Simulation summary

compound, symmetry, case, functional, remark, result, measured
CsCuO2, C2/c, -, r2SCAN+U, -, formation energy -1.21 eV/atom, -
RbBiO3, P3, compare: structure, DFT (PBEsol), -, volume in PBEsol 18.64 Å³ per atom; formation energy in PBEsol -1.182 eV per atom, -
NaTlS2, R-3m, -, MACE-MPA-0+D3(BJ) (machine-learned potential), -, volume 21.8 Å³/atom, -
KNb3O7, Pmmm, "wavelength: 633, thickness: 200", DFT (PBEsol), -, redness a* 17; yellowness b* 41; chroma C* 44; share of sunlight that a flat surface absorbs 48 %; width of the hyperbolic range of photon energy 0.63 eV, -
Li3Y2P3, R-3m, -, r2SCAN+rVV10, -, volume 17.6 Å³/atom, -
SmRh2, P6/mmm, -, DFT (PBE), 4f moments left out, net magnetic moment 0.00 μB/atom, "SmRh2 (Fd-3m): saturation moment per atom 0.11 μB (polycrystal, 2 K, vibrating sample magnetometry at 5 T)"
wurtzite GaN, P63mc, at 6 GPa, GW (G0W0@PBE), -, calculated band gap 3.31 eV, "GaN (wurtzite, P63mc) at ambient pressure: band gap 3.39 eV (298 K)"
TiMoB, Cmcm, -, r2SCAN meta-GGA, -, formation energy -0.63 eV/atom, -
SbOCl3, I-43m, -, r2SCAN+D4, -, density 3.45 g/cm³, -
K2NiSb2, Cmcm, -, r2SCAN meta-GGA, -, density 3.77 g/cm³; energy above competing phases 136 meV/atom; cohesive energy 2.62 eV/atom; states at Fermi level 0.54 per eV per atom, -
BiSbI6, R3, "freestanding sheet, 3 monolayers", PET-OMat-S+D3(BJ) (machine-learned potential), -, cleavage energy 0.21 J/m2, -
Mg4NiSiH4, Amm2, -, r2SCAN meta-GGA, -, density 2.35 g/cm³; energy above competing phases 59 meV/atom; cohesive energy 2.79 eV/atom, -
YGaN2, P3m1, -, DFT-LDA, -, lowest optical phonon at the zone centre (negative if imaginary) 120.6 cm⁻¹, -
LiGdIrH6, F-43m, -, r2SCAN meta-GGA, -, volume 9.4 Å³/atom, -
Cs2AgMnCl6, P4/mmm, -, r2SCAN+U+rVV10, -, formation energy -1.66 eV/atom, -
SrCa(CO3)2, R-3, -, r2SCAN meta-GGA, -, volume 13.3 Å³/atom, SrCa(CO3)2 (Pmc21): volume 12.24 Å³/atom (diffraction)
β-tin, I41/amd, -, PET-MAD-S 1.6 (machine-learned potential), -, lowest optical phonon at the zone centre (negative if imaginary) 40.11 cm⁻¹, -
Li3AlTe3, C2221, Sb atom occupying a Te lattice site (Sb_Te), "the study of a defect (r2SCAN+rVV10, against HSE06's band edges)", -, "defect's formation energy in mid-gap, under the growth that favours it 1.02 eV", -
alpha-MoB2, P6/mmm, -, DFT-LDA, -, lowest optical phonon at the zone centre (negative if imaginary) 295.4 cm⁻¹, -
tetragonal diplatinum silicide, -, 7.5 GPa, DFT (PBEsol), -, lowest optical phonon at the zone centre (negative if imaginary) 150.3 cm⁻¹, -
SrMo2O4, Cmcm, -, r2SCAN+U, -, density 6.41 g/cm³; energy above competing phases 45 meV/atom, -
CaZn2, Imma, -, r2SCAN meta-GGA, -, resistivity at 300 K of a square wire 8 nm wide in r2SCAN 35.8 μΩ cm, -
Li2FeCrO4, C2/m, -, r2SCAN+U, -, formation energy -2.17 eV/atom, -
Ba3GeBr2, Immm, -, r2SCAN+rVV10, -, volume 38.5 Å³/atom, -